DFT results

Task: estimate the DFT-PBEsol result for Zn5Se3STe [Cm, no. 8].
Answer: calculated smallest direct gap 0.932 eV

Task: estimate the r2SCAN+SOC result for LuMoO4Br [P-1, no. 2] (-1.6% axial strain in the [001] direction).
Answer: calculated smallest direct gap 2.460 eV

Q: What does GW (G0W0@r2SCAN) give for TeSe2 [C2/m, no. 12]?
A: The calculated smallest direct gap is 1.101 eV.

Q: What does HSE06+D3 give for BaIn2O4 [R-3m]?
A: The calculated smallest direct gap is 2.712 eV.
Experimentally, BaIn2O4 (monoclinic, P21/c) has a band gap of 2.8 eV (powder, diffuse reflectance).

Q: What does TASK give for C7H7ClO4 [P-1, no. 2] ((010)-plane biaxial strain: +4.5%, cell clamped out of plane)?
A: The calculated smallest direct gap is 3.547 eV.

Task: estimate the WC result for In2Al3As3P2 [R3m, no. 160] ((0001)-plane biaxial strain: +1%, cell clamped out of plane).
Answer: calculated smallest direct gap 1.241 eV

Q: What does r2SCANh give for Cu2CdGeSe3Te [Cm] (+1% uniaxial strain along [010])?
A: The calculated smallest direct gap is 0.669 eV.

Q: What does LAK give for BePb2SSe2 [P-3m1, no. 164]?
A: The calculated smallest direct gap is 1.231 eV.

Task: estimate the GW (G0W0@HSE06) result for SrLa2SnO6 [R-3] (on the lattice of CaLa2SnO6).
Answer: calculated smallest direct gap 6.959 eV

Task: estimate the HSE06@PBE result for GaB2N2P [I-4m2] (-1.2% biaxial strain in the (001) plane).
Answer: calculated smallest direct gap 1.847 eV

Q: What does DFT-HSE06 give for Na2LiCa6N3Se3 [C2/m] (+3% biaxial strain in the (100) plane)?
A: The calculated smallest direct gap is 1.711 eV.

Task: estimate the PBEsol+D3(BJ) result for orthorhombic indium monosulfide [Pnnm, no. 58] (remark: doubtful: it relaxed to a cell whose proportions differ from the given one's by over 8%).
Answer: calculated smallest direct gap 1.340 eV
Experimentally, it has a smallest direct gap of 2.58 eV (orthorhombic, single crystal, 10 K, optical absorption).

Task: estimate the Hartree-Fock result for KPt2Se3 [R-3m, no. 166] (remark: doubtful: it relaxed to a cell whose proportions differ from the given one's by over 8%).
Answer: calculated smallest direct gap 7.530 eV

Task: estimate the r2SCAN+rVV10 result for the (1 0 0) facet of La2TaN3O [Immm, no. 71] (thickness t = 4.0 Å).
Answer: calculated smallest direct gap 1.680 eV

Task: estimate the DFT-PBEsol result for BaSr2MgSb2O [I4mm].
Answer: calculated smallest direct gap 0.941 eV

Q: What does AM05 give for AlSiO3 [P-31m, no. 162] (-2% axial strain in the [1-100] direction)?
A: The calculated smallest direct gap is 5.623 eV.